Calculated properties

Task: estimate the GGA-PBEsol result for laurite (ruthenium disulfide).
Answer: enthalpy of formation -0.71 eV per atom
When RuS2 (Pa-3) is measured, the formation enthalpy is -205.9 kJ/mol (298 K).

Q: What does r²SCAN+rVV10 give for Zr4RuAs [I422]?
A: The enthalpy of formation is -0.69 eV per atom.

Q: What does r²SCAN give for RbBaAl3Si [P4/nmm]?
A: The enthalpy of formation is -0.18 eV per atom.

Task: estimate the GGA-PBEsol result for AuAlGa [F-43m] (1 + 1 superlattice).
Answer: enthalpy of formation -0.35 eV per atom

Task: estimate the r²SCAN+D4 result for CuHgSCl [P2/m].
Answer: enthalpy of formation -0.50 eV per atom

Task: estimate the GGA-PBE result for Pd2Cu5 [P6/mmm].
Answer: enthalpy of formation -0.02 eV per atom

Task: estimate the r²SCAN+rVV10 result for PbAcI [P-3m1].
Answer: enthalpy of formation -1.04 eV per atom

Q: What does r²SCAN+rVV10 give for AgBeP [F-43m]?
A: The enthalpy of formation is 0.13 eV per atom.